With HSE06, we obtain for strontium chromium niobium oxide (Sr2CrNbO6) (space group C2/m, #12) (spins ferromagnetic) a calculated band gap of 3.12 eV. Measurements on Sr2CrNbO6 (Fm-3m) find a band gap of 2.36 eV (diffuse reflectance).
With HSE06, we obtain for a statistically disordered mixed crystal of Cr0.083Sb1.917S3 (space group Pnma, #62) a calculated band gap of 1.69 eV.